Laboratory data

| composition | cell volume V [Å³], lab-measured |
|---|---|
| Nd2B6H6O15 (C2/c, Z = 4, 293 K, diffraction) | 1100 |
| GdBRh3 (Pm-3m, 5 atoms per cell, diffraction) | 73 |
| YbTe (rock salt, Fm-3m, 8 atoms per cell) | 259 |
| KNi2Se2 (tetragonal ThCr2Si2-type, I4/mmm, 10 atoms per cell, powder, diffraction) | 205 |
| ZnCu2H4S2O8 (P21/c, Z = 2, 293 K, diffraction) | 355 |
| CaCuGe2O6 (P21/c, Z = 4, 298 K, diffraction) | 470 |
| IrO2 (P42/mnm, Z = 2, powder) | 64 |
| Ca3SiO5 (R3m, hexagonal axes, 81 atoms per cell, diffraction) | 1060 |
| Ca5Ge3 (Cr5B3 type, I4/mcm, Z = 4, single crystal) | 878 |
| ThFe2 (I4/mmm, Z = 2, diffraction) | 160 |
| ZrPo (P63/mmc, 4 atoms per cell, diffraction) | 97 |
| CaGe2Au2 (I4/mmm, 10 atoms per cell, diffraction) | 201 |
| OsO2 (rutile, P42/mnm, 6 atoms per cell, Guinier X-ray diffraction) | 64 |
| YZn (CsCl type, Pm-3m, 2 atoms per cell, 298 K) | 46 |
| PrMn2Si2 (I4/mmm, 10 atoms per cell, diffraction) | 170 |
| NaFe2P2HO8 (P-1, Z = 2, 293 K, diffraction) | 362 |
| LuB6 (CaB6 type, Pm-3m, 7 atoms per cell) | 69 |
| NO2 (Im-3, Z = 12, 100 K, diffraction) | 466 |
| Si3N4 (β, P63/m, Z = 2) | 145 |
| Sc (P63/mmc, 2 atoms per cell, 293 K) | 50 |
| K2Cr3O10 (P21/c, Z = 4, diffraction) | 984 |
| NaBr (Fm-3m, Z = 4) | 213 |
| Sb2P3H3O9 (P-1, 34 atoms per cell, diffraction) | 471 |
| TbFe4Cu3O12 (Im-3, 40 atoms per cell, 300 K, diffraction) | 393 |
| Ta (A15 (beta-W type), Pm-3n, 8 atoms per cell, 85 K, powder X-ray diffraction) | 147 |
| NdOBr (PbFCl type, P4/nmm, 6 atoms per cell) | 122 |
| Ba2N (R-3m, hexagonal axes, 9 atoms per cell, 293 K, diffraction) | 315 |
| Pr6Mg23C (Fm-3m, 120 atoms per cell, 298 K, diffraction) | 3040 |
| CdP2 (tetragonal, ZnP2 type, P41212, Z = 8) | 552 |
| Zr(MoO4)2 (Pmn21, 22 atoms per cell, 295 K, powder X-ray diffraction) | 393 |
| LaOBiS2 (tetragonal layered, CeOBiS2 type, P4/nmm, Z = 2, 300 K, synchrotron powder XRD) | 229 |
| Co (Fm-3m, 4 atoms per cell) | 44 |